Computed values

Compound & Symmetry & Case & Method & Remark & Result \\
\hline
Li8Pb3 & R-3m & - & HSE06 + spin-orbit coupling & - & undoped conductivity σ along lattice vector a divided by scattering time τ at 300 K 390 ×10¹⁸ per Ω m s; undoped conductivity σ along lattice vector a divided by scattering time τ at 600 K 390 ×10¹⁸ per Ω m s; undoped conductivity σ along lattice vector a divided by scattering time τ at 900 K 390 ×10¹⁸ per Ω m s; ratio of c-axis electrical conductivity to relaxation time at 300 K without doping 150 ×10¹⁸ per Ω m s; ratio of c-axis electrical conductivity to relaxation time at 600 K without doping 150 ×10¹⁸ per Ω m s; ratio of c-axis electrical conductivity to relaxation time at 900 K without doping 150 ×10¹⁸ per Ω m s \\
NiRu3Al4 & Pmmm & - & r²SCAN & - & temperature coefficient of resistivity at 300 K 0.38 % per K; electrical resistivity at 77 K 1.1 μΩ-cm; ρ_wire (8 nm, 300 K, best of three axes) 20 μΩ-cm; current-weighted average electron MFP ⟨ℓ⟩ at 300 K 14 nm; transport relaxation time τ_tr (Drude model, 300 K) 18 fs; electronic contribution to the thermal conductivity at 300 K (Wiedemann–Franz law) 79 W/(m·K) \\
AgSiBO4 & I-4 & - & HSE & - & theoretical E_g 4.45 eV \\
tilasite (CaMg(AsO4)F) & - & Va_Mg & DD-RSH-CAM & - & ε(+2/+3) − E_v 0.79 eV; E_c − ε(+2/+3) 8.04 eV; ε(+1/+2) − E_v 3.14 eV; E_c − ε(+1/+2) 5.70 eV; ε(-2/-1) − E_v 3.49 eV; E_c − ε(-2/-1) 5.34 eV \\
rutile molybdenum dioxide & - & - & r²SCAN+U & One compound that might be among its lowest competing phases, Mo4O11 (from the Materials Project, space group Pna2_1, with 60 atoms in its primitive cell), went uncalculated, so the energy above the hull may be too low & energy above the convex hull 0.0 meV/atom \\
ZrTiMo2Mg2C2 & P3m1 & (2,2) superlattice & r²SCAN & - & E_f -0.29 eV per atom \\
BaBiBSe4 & P21/m & - & r²SCAN shifted to the HSE06 gap + spin-orbit coupling & - & theoretical onset energy in excess of the band gap E_g 0.26 eV; photon energy hν at the 10 per micron onset of direct absorption 1.94 eV; absorption coefficient at 589 nm from direct transitions 23 per μm; ideal solar cell efficiency for a 0.5 μm thick absorber with direct absorption only 24.2 % \\
NdCo2B2 & P21/c & - & r²SCAN & - & ε_2 at 3 eV excluding the intraband (Drude) term 10; ε_2 at 5 eV excluding the intraband (Drude) term 8.4 \\
Rb3NbSe4 & I-43m & - & r²SCAN+rVV10 & - & E_f -1.29 eV per atom \\
Sn3WO6 & C2/c & - & r²SCAN + spin-orbit coupling & - & spin splitting of the valence band 0.00 meV; linear-in-k valence-band spin-splitting parameter 0.00 eV Å; conduction-band spin splitting 0.00 meV; spin-splitting parameter α of the conduction band 0.00 eV Å \\
bismuth–aluminum phosphide (001) interface & - & - & r²SCAN with HSE06 band edges & this method failed a lab check: a barrier's change between two contacts on one III–V crystal; this method failed a lab check: a barrier's change between two nitrides or other such compounds on Si or Ge & n-SBH 0.495 eV; p-SBH 1.76 eV \\
Cu2SnCl6 & R3 & - & r²SCAN+D3(BJ) & - & mean atomic volume 22.9 A^3/atom \\
sulphur trioxide (SO3) & P21/c & uniaxial strain ε = +1% along [001] & SevenNet-0+D3(BJ) (machine-learned potential) & - & elastic strain energy 0.069 meV/atom; applied uniaxial stress (σ > 0 for tension) 0.190 GPa \\
Hf6RuAs2 & P-62m & - & r²SCAN & - & Ru-site V_zz 18.2 ×10²¹ V/m²; electric field gradient asymmetry η at the ruthenium nucleus 0.00; Ru quadrupolar coupling magnitude 202 MHz; maximum ruthenium nuclear quadrupole resonance (NQR) frequency 60.7 MHz; As-site V_zz -3.03 ×10²¹ V/m²; electric field gradient asymmetry η at the arsenic nucleus 0.00 \\
PZT 75/25 (Pb4Zr3TiO12) & Pm & - & r²SCAN & signs depend on the cell's orientation & piezoelectric polarisation per unit strain, e31 -2.28 C/m²; piezoelectric polarisation per unit strain, e32 1.98 C/m²; piezoelectric polarisation per unit strain, e33 5.02 C/m²; piezoelectric polarisation per unit strain, e35 -0.19 C/m² \\
δ-hafnium nitride & - & Zr_Hf, 1/27 substitution & r²SCAN-L & - & electronic density of states near the Fermi level (within about 0.4 eV) 0.293 states/eV per atom \\
SrSiO3 & Pm-3m & Si vacancy & r²SCAN with HSE06 band edges & - & ε(-4/-3) − E_v 1.99 eV; E_c − ε(-4/-3) 2.72 eV \\
SrRu2O6 & P-31m & oxygen 1s core state, reference: IrO2, in space group 136 & r²SCAN & - & BE relative to the VBM 528.59 eV; core-level shift -1.41 eV; initial-state component of the XPS chemical shift -1.83 eV; core-level shift due to final-state effects 0.42 eV \\
Sc4ZrO & C2/c & (0 0 1) face, top layer a half layer of Zr, then Sc & r²SCAN & - & half the trace of the surface stress tensor (tensile positive) 0.7 N/m \\
Ta3Mo3B4 & Amm2 & - & r²SCAN & - & Ta 5d orbital occupancy per atom 3.8; E_F-referenced center of mass of the occupied Ta 5d partial DOS -3.63 eV; Mo 4d orbital occupancy per atom 5.1; E_F-referenced center of mass of the occupied Mo 4d partial DOS -3.31 eV; B 2p orbital occupancy per atom 2.6; E_F-referenced center of mass of the occupied B 2p partial DOS -4.38 eV \\
TlGaNpBr6 & P42nm & - & r²SCAN+U & - & Np–Br nearest-neighbor distance 2.76 angstrom; Ga–Br nearest-neighbor distance 2.92 angstrom; Tl–Br nearest-neighbor distance 3.26 angstrom \\
Mg2Cu2In & P4/mbm & - & r²SCAN & - & ħω_p 6.35 eV; RMS Fermi velocity 10.4 ×10⁵ m/s; ρ·λ 13.4 ×10⁻¹⁶ Ω m²; minimum plasma energy ħω_p 5.83 eV; largest intraband plasma frequency 7.29 eV; ρλ product along the best axis 10.6 ×10⁻¹⁶ Ω m² \\
Y6PdAs2Se3 & C2/m & - & r²SCAN & - & avg. Im ε_inter for λ from 800 to 2500 nm 22 \\
Bi2MgZrO6 & R3 & - & r²SCAN & - & effective mass of electrons 0.67 mₑ \\